Simulation summary

A (112̄0) slab of Co₂PtTe₆ (P3̄1m) (film thickness 6.7 Å) was studied in PBEsol+DMFT, where its electronic heat capacity coefficient γ equals 24.831 mJ/(mol K²). Se₄Ta₃ (P6₃/m) was studied in r²SCAN, where its isochoric heat capacity (50 K) equals 49.7 J/(mol K), its isochoric heat capacity (100 K) equals 113.4 J/(mol K), its isochoric heat capacity (200 K) equals 154.7 J/(mol K), its isochoric heat capacity (298 K) equals 165.2 J/(mol K), its isochoric heat capacity (600 K) equals 172.2 J/(mol K) and its isochoric heat capacity (1000 K) equals 173.6 J/(mol K). MoTa₆ (R3̄m) was studied in r²SCAN, where its energy above hull equals 29 meV/atom, its cohesive energy equals 7.67 eV/atom, its states at Fermi level equals 1.10 per eV per atom, its unenhanced Sommerfeld coefficient equals 18.06 mJ/(mol K²), its density equals 15.89 g/cm³ and its formation energy with spin-orbit coupling equals -0.049 eV/atom. BaLa₅S₈ (I4̄) was studied in r²SCAN, where its energy above hull equals 27 meV/atom, its cohesive energy equals 5.71 eV/atom, its states at Fermi level equals 0.64 per eV per atom, its unenhanced Sommerfeld coefficient equals 21.3 mJ/(mol K²) and its density equals 5.20 g/cm³. PtRh₂W₂ (C2/c) was studied in r²SCAN, where its energy above hull equals 98 meV/atom, its cohesive energy equals 6.66 eV/atom, its states at Fermi level equals 0.67 per eV per atom, its unenhanced Sommerfeld coefficient equals 7.95 mJ/(mol K²), its density equals 17.3 g/cm³ and its formation energy with spin-orbit coupling equals -0.153 eV/atom. Within PET-OMAD-S (machine-learned potential), Ga₂PSb (C2/m) (remark: doubtful) is found to have a lowest optical phonon at the zone centre (negative if imaginary) of 69.14 cm⁻¹, a mean linear thermal expansion coefficient at 300 K of 23.26 10⁻⁶/K, a mean Grüneisen parameter at 300 K of 2.416, a heat capacity at constant pressure at 300 K of 100.96 J/(mol K) and an entropy at 298.15 K of 169.28 J/(mol K). Within r²SCAN, NbTa (Fd3̄m) is found to have a lowest optical phonon at the zone centre (negative if imaginary) of 139.9 cm⁻¹, a mean linear thermal expansion coefficient at 300 K of 7.048 10⁻⁶/K, a mean Grüneisen parameter at 300 K of 1.734, a heat capacity at constant pressure at 300 K of 50.56 J/(mol K) and an entropy at 298.15 K of 78.02 J/(mol K). Within r²SCAN, C₃OS₄Sc₈ (R3̄m) is found to have an energy above hull of 19 meV/atom, a cohesive energy of 6.21 eV/atom, a states at Fermi level of 0.24 per eV per atom, an unenhanced Sommerfeld coefficient of 9.0 mJ/(mol K²) and a density of 3.76 g/cm³. Within PBEsol+DMFT, MoN₃Ta₂ (R32) is found to have an electronic heat capacity coefficient γ of 6.330 mJ/(mol K²). Within PBEsol+DMFT, Ag₃Bi₆Ni₂Pt (R3̄) (biaxially strained by -1% in the (0001) plane) is found to have an electronic heat capacity coefficient γ of 12.07 mJ/(mol K²). Ba2RuH6 (Fm-3m) was studied in r²SCAN, where its vibrational entropy (50 K) equals 21.6 J/(mol K), its vibrational entropy (100 K) equals 57.6 J/(mol K), its vibrational entropy (200 K) equals 108.0 J/(mol K), its vibrational entropy (298 K) equals 148.5 J/(mol K), its vibrational entropy (600 K) equals 247.5 J/(mol K) and its vibrational entropy (1000 K) equals 342.0 J/(mol K). Within r²SCAN, AgCsF₃ (I4/mcm) is found to have an isochoric heat capacity (50 K) of 43.0 J/(mol K), an isochoric heat capacity (100 K) of 79.0 J/(mol K), an isochoric heat capacity (200 K) of 106.5 J/(mol K), an isochoric heat capacity (298 K) of 115.5 J/(mol K), an isochoric heat capacity (600 K) of 122.0 J/(mol K) and an isochoric heat capacity (1000 K) of 124.0 J/(mol K). Rh₅Sc₄Y (P4/mmm) was studied in r²SCAN, where its energy above hull equals 17 meV/atom, its cohesive energy equals 5.76 eV/atom, its states at Fermi level equals 0.33 per eV per atom, its unenhanced Sommerfeld coefficient equals 7.8 mJ/(mol K²) and its density equals 7.56 g/cm³. Cu₂GdO₄ (C2/c) was studied in r²SCAN, where its isochoric heat capacity (50 K) equals 19.6 J/(mol K), its isochoric heat capacity (100 K) equals 55.3 J/(mol K), its isochoric heat capacity (200 K) equals 108.5 J/(mol K), its isochoric heat capacity (298 K) equals 136.5 J/(mol K), its isochoric heat capacity (600 K) equals 163.1 J/(mol K) and its isochoric heat capacity (1000 K) equals 170.1 J/(mol K). As₂HLiSr₃ (Pnma) was studied in r²SCAN, where its vibrational entropy (50 K) equals 28.0 J/(mol K), its vibrational entropy (100 K) equals 84.7 J/(mol K), its vibrational entropy (200 K) equals 168.7 J/(mol K), its vibrational entropy (298 K) equals 225.4 J/(mol K), its vibrational entropy (600 K) equals 336.0 J/(mol K) and its vibrational entropy (1000 K) equals 422.1 J/(mol K). HfN₆Zr₅ (C2/m) was studied in r2SCAN, harmonic, where its ratio of the lowest phonon gap's upper edge to its lower (1 if there is no gap) by r2SCAN equals 1.96, its zero-point energy by r2SCAN equals 60.8 meV per atom and its vibrational entropy at 298 K by r2SCAN equals 241 J/(mol K). Within r²SCAN, orthorhombic In₂O₁₂W₃ is found to have a vibrational entropy (50 K) of 56 J/(mol K), a vibrational entropy (100 K) of 143 J/(mol K), a vibrational entropy (200 K) of 296 J/(mol K), a vibrational entropy (298 K) of 413 J/(mol K), a vibrational entropy (600 K) of 661 J/(mol K) and a vibrational entropy (1000 K) of 864 J/(mol K). Se₅Te (C2) was studied in r2SCAN+rVV10, where its isochoric heat capacity (50 K) equals 69.6 J/(mol K), its isochoric heat capacity (100 K) equals 112.8 J/(mol K), its isochoric heat capacity (200 K) equals 138.0 J/(mol K), its isochoric heat capacity (298 K) equals 144.0 J/(mol K), its isochoric heat capacity (600 K) equals 148.2 J/(mol K) and its isochoric heat capacity (1000 K) equals 149.4 J/(mol K). Li₃MnO₆Pt (C2) was studied in r²SCAN, where its energy above hull equals 83 meV/atom, its cohesive energy equals 4.44 eV/atom, its states at Fermi level equals 0.14 per eV per atom, its unenhanced Sommerfeld coefficient equals 3.7 mJ/(mol K²), its density equals 5.77 g/cm³ and its formation energy with spin-orbit coupling equals -1.659 eV/atom. Within r²SCAN, Ge₄In₄Sr₃ (Immm) is found to have an energy above hull of 101 meV/atom, a cohesive energy of 3.18 eV/atom, a states at Fermi level of 0.30 per eV per atom, an unenhanced Sommerfeld coefficient of 7.7 mJ/(mol K²) and a density of 5.69 g/cm³. Within PBEsol+DMFT, PdTe (R-3m) is found to have an electronic heat capacity coefficient γ of 2.418 mJ/(mol K²). When PdTe (P63/mmc) is measured, the Sommerfeld coefficient is 6.3 mJ/(mol K²) (below 10 K, from the heat capacity, on a polycrystal). Within r²SCAN, AgFe₂Sc₆ (Immm) is found to have an energy above hull of 67 meV/atom, a cohesive energy of 4.09 eV/atom, a states at Fermi level of 1.05 per eV per atom, an unenhanced Sommerfeld coefficient of 22.23 mJ/(mol K²) and a density of 4.42 g/cm³. Ba₂Ga₂Sr (P3̄m1) was studied in r²SCAN, where its energy above hull equals 89 meV/atom, its cohesive energy equals 2.63 eV/atom, its states at Fermi level equals 0.27 per eV per atom, its unenhanced Sommerfeld coefficient equals 3.15 mJ/(mol K²) and its density equals 4.33 g/cm³. Ga₆In₂Mg (P6/mmm) was studied in r²SCAN, where its energy above hull equals 136 meV/atom, its cohesive energy equals 2.53 eV/atom, its states at Fermi level equals 0.46 per eV per atom, its unenhanced Sommerfeld coefficient equals 9.72 mJ/(mol K²) and its density equals 6.04 g/cm³.